Calculated properties

| formula | space group | system | experiment | method | remark | result |
|---|---|---|---|---|---|---|
| V2NiRu | P4/mmm | - | - | r2SCAN+SOC | - | MCA energy -0.012 meV per magnetic atom |
| orthorhombic MgGeN₂ | - | silver substituting for magnesium (AgMg), sublattice concentration 1/8 | MgGeN2 (Pna21): band gap 4.28 eV (film, optical transmittance) | GW (G0W0 from r2SCAN) | - | calculated widest DOS gap near the Fermi level EF 2.030 eV; calculated energy gap between occupied and unoccupied states 0.800 eV |
| Ge3P4 | P-43m | at 300 K | - | r2SCAN | - | median heat-carrier MFP 100 nm; median vg of heat-carrying phonons 2.6 km s⁻¹; τ_median of heat-conducting phonons 34 ps |
| monoclinic indium niobium oxide InNb₂O₆ | C2/m | - | - | r2SCAN | - | volume per atom 13.5 Å^3/atom |
| P63mc BeO(10-10) on C2/m MnPS3(001) | - | - | - | r2SCAN+rVV10 | - | ideal work of separation 0.31 J/m²; shortest nearest-neighbour distance across the interface 3.06 Å; interfacial dipole 0.07 eV |
| monoclinic TiRb₂HF₇ | P2₁/m | - | - | r2SCAN | - | Rb 4p orbital occupancy per atom 6.0; VBM-referenced center of mass of the occupied Rb 4p partial DOS -6.09 eV; Ti 3d orbital occupancy per atom 1.7; VBM-referenced center of mass of the occupied Ti 3d partial DOS -2.25 eV; H 1s orbital occupancy per atom 0.3; VBM-referenced center of mass of the occupied H 1s partial DOS -4.83 eV |
| Fm-3m MnS(100) on Pnma GeSe(001) | - | - | - | r2SCAN+rVV10 | - | ideal work of separation 0.45 J/m²; shortest nearest-neighbour distance across the interface 2.64 Å; interfacial dipole 0.25 eV |
| fergusonite NbPrO₄ | - | T/K = 300 | - | r2SCAN | - | cubic anharmonic force as a percentage of the harmonic force at classical thermal displacements 14; 100 × τ_4ph⁻¹/τ_total⁻¹ for heat-carrying modes 19; percentage of κ_lat carried by phonon coherences 11 |
| orthorhombic Ba-Mg-Bi compound Ba₂MgBi₂ | Cmc2₁ | lanthanum substituting for barium (LaBa), on the 4a site, fractional coordinates 0, 0.03, 0 | - | r2SCAN+rVV10 with HSE06 band edges | further charges may be stable | donor level (+1/0) above Ev 0.94 eV; donor ionization energy (+1/0) 0.01 eV |
| orthorhombic Ca-Pd-Al compound Ca₃Pd₄Al₄ | Immm | - | - | r2SCAN | - | spectral extent of optical hyperbolicity 0.00 eV; avg. Im ε_inter for λ from 800 to 2500 nm 36 |
| nickel gallium telluride Ni₃GaTe₂ | - | nanosheet, bilayer, one layer rotated by 180°, Te directly above Ga | - | LDA | - | electronic density of states near the Fermi level (within about 0.2 eV) 0.623 states/eV per atom; bilayer E_bind per unit area 0.349 J/m² |
| tetragonal V-Zn compound V₂Zn₃ | I4/mmm | - | - | r2SCAN | - | real permittivity ε′ at 633 nm 14; ε″(633 nm) 26 |
| monoclinic Y-Cu-Al compound Y₃CuAl₃ | C2/m | - | - | r2SCAN | - | nearest-neighbour bond length d(Cu–Al) 2.49 Å; nearest-neighbour Al–Al distance 2.61 Å; nearest-neighbour bond length d(Y–Al) 3.05 Å |
| zinc-blende AlAs | - | - | density 3.76 g/cm³ (cubic, 300 K), cohesive energy 179 kcal/mol (zincblende) | r2SCAN | - | density 3.70 g cm⁻³; decomposition energy ΔEd (compound minus competing phases) -626 meV atom⁻¹; cohesive energy 3.86 eV per atom |
| monoclinic zirconium tin selenide Zr₃Sn₂Se₈ | C2/m | - | - | r2SCAN+rVV10 | - | E_above_hull 82 meV atom⁻¹; cohesive energy 4.73 eV per atom; density 5.29 g cm⁻³; ΔHf (incl. SOC) -1.150 eV per atom |
| cubic rubidium chromium sulfide Rb₃CrS₄ | I-43m | - | - | PBEsol | - | electronic density of states near the Fermi level (within about 0.2 eV) 0.531 states/eV per atom; spin polarization near EF 99.92 %; largest local spin magnetic moment μ_spin 0.977 Bohr magnetons |
| orthorhombic barium calcium tungsten nitride Ba₂CaWN₄ | Fddd | electron transport | - | r2SCAN+SOC | - | S at carrier concentration 1e+18 cm⁻³ and T = 900 K -729 μV/K; S at carrier concentration 1e+19 cm⁻³ and T = 900 K -531 μV/K; S at carrier concentration 1e+20 cm⁻³ and T = 900 K -334 μV/K; S at carrier concentration 1e+21 cm⁻³ and T = 900 K -141 μV/K |
| rhombohedral Y-Mg-Pd-Ga compound YMgPd₄Ga₂ | R-3m | - | - | r2SCAN | - | ΔHf -0.76 eV per atom |
| orthorhombic barium lead tin oxide BaPbSnO₄ | Cmcm | - | - | r2SCAN | - | minimum optical phonon frequency ω_min at the Γ point (imaginary modes negative) -120.8 1/cm |
| hexagonal magnesium niobium nitride MgNbN₂ | P6₃/mmc | - | - | r2SCAN | - | volume per atom 10.6 Å^3/atom |
| La4BiPS2 | P2/m | - | - | r2SCAN+rVV10 | - | spectral extent of optical hyperbolicity 0.00 eV; avg. Im ε_inter for λ from 800 to 2500 nm 6.7 |
| tetragonal barium zirconium nitride BaZrN₂ | P4/nmm | carbon substituting for nitrogen (CN), on the 2a site, fractional coordinates 0.75, 0.25, 0 | - | HSE06 | - | acceptor ionization energy (0/-1) 0.47 eV; acceptor level (0/-1) below Ec 1.60 eV |
| rhombohedral barium strontium plutonium oxide Ba₃Sr₃PuO₈ | R-3m | - | - | r2SCAN | - | magnetic polarization J 0.16 T |
| orthorhombic TiGe₂O₆ | Pnnm | - | - | r2SCAN+U | - | ΔHf -2.37 eV per atom |